Computed values

rhombohedral GaInO3 (No. 148) / PBE / volume 11.5 Å³ per atom [measured: GaInO3 (P63/mmc): volume = 11.42 Å³/atom (diffraction)]
hexagonal cadmium telluride (No. 186) / PBE+D3 / volume 35.0 Å³ per atom [measured: CdTe (F-43m): volume = 34.01 Å³/atom (diffraction)]
rock-salt zirconium nitride (No. 225), at 5 GPa / PET-OMAD-S (machine-learned potential) / volume 11.5 Å³ per atom [measured: ZrN (Fm-3m) at ambient pressure: volume = 11.99 Å³/atom (diffraction)]
orthorhombic CrPS (No. 31) / r²SCAN+rVV10 / volume 16.5 Å³ per atom
kotulskite (PdTe) (P63/mmc) / r²SCAN+rVV10 / volume 21.4 Å³ per atom [measured: volume = 21.17 Å³/atom (diffraction)]
Sm-type lithium / r2SCAN (remark: doubtful) / volume 21.0 Å³ per atom [measured: volume = 21.06 Å³/atom (20 K, diffraction)]
orthorhombic ordered Ba0.5Ca0.5ZrO3 (No. 63) / r2SCAN / volume 14.0 Å³ per atom
orthorhombic Be2Os4Si3 (No. 38) / r2SCAN / volume 11.9 Å³ per atom
rock-salt SrS (Fm-3m) / PBE / volume 28.0 Å³ per atom [measured: volume = 27.14 Å³/atom (diffraction)]
cubic ordered RbI0.25Br0.75 (No. 221) / optB88-vdW / volume 43.3 Å³ per atom
tetragonal Cu2RuNi (No. 139) / PBEsol / volume 11.8 Å³ per atom
beta-Cu2BaS2 / PET-OMat-S (machine-learned potential) / volume 19.4 Å³ per atom [measured: Cu2BaS2 (Pnma): volume = 19.67 Å³/atom (diffraction)]
rock-salt magnesium oxide, +1.2% biaxial strain in the (001) plane / r²SCAN+D3(BJ) / volume 9.3 Å³ per atom [measured: unstrained MgO (Fm-3m): volume = 9.31 Å³/atom (296 K, diffraction)]
rhombohedral AgAu5 (No. 155) / r2SCAN / volume 17.5 Å³ per atom
4H-Ag (P63/mmc), started as P63/mmc / PET-MAD-S 1.6 (machine-learned potential) / volume 17.5 Å³ per atom [measured: volume = 18.04 Å³/atom (diffraction)]
tetragonal vanadium pentoxide (No. 129) / r²SCAN+U / volume 13.0 Å³ per atom [measured: V2O5 (Pmmn): volume = 12.91 Å³/atom (diffraction)]
orthorhombic Ga2ZnCa2 (No. 63) / r2SCAN / volume 23.0 Å³ per atom
tetragonal Mn5MgO8 (No. 119) / r²SCAN+U / volume 11.1 Å³ per atom
rhombohedral IrNaS2 (No. 166) / r2SCAN / volume 17.8 Å³ per atom
rock-salt neptunium bismuthide / PBE / volume 33.2 Å³ per atom
cubic IrMnBa2O6 (No. 225) / r²SCAN+U / volume 13.6 Å³ per atom
orthorhombic MnReCaB6 (No. 44), no spin / PBE / volume 9.6 Å³ per atom
zinc-blende ZnS (F-43m), +1.5% uniaxial strain along [111] / PBE+D3 / volume 20.0 Å³ per atom [measured: unstrained ZnS (F-43m): volume = 19.09 Å³/atom (diffraction)]
rhombohedral AlAuSe2 (No. 166) / r²SCAN+rVV10 / volume 22.5 Å³ per atom
monoclinic MnCo3F12 (No. 15) / r²SCAN+U / volume 12.0 Å³ per atom
tetragonal ordered Ba0.25Sr0.75TiO3 (No. 123) / r2SCAN / volume 12.1 Å³ per atom
trigonal ordered In0.5Ga0.5Sb0.5P1.5 (No. 156) / PET-OMAD-S (machine-learned potential) / volume 24.4 Å³ per atom
monoclinic Be2Na2O3 (No. 12) / r2SCAN / volume 9.5 Å³ per atom
orthorhombic LuBa2CsS4 (No. 65) / r²SCAN+rVV10 / volume 30.0 Å³ per atom
cubic CdZr3C (No. 221) / r2SCAN / volume 19.0 Å³ per atom
triclinic Ga4N2H5Cl9 (No. 1) / r²SCAN+D4 / volume 19.8 Å³ per atom
zircon-type ZrSiO4, at 20 GPa / PBEsol / volume 10.1 Å³ per atom [measured: ZrSiO4 (I41/amd) at ambient pressure: volume = 10.90 Å³/atom (diffraction)]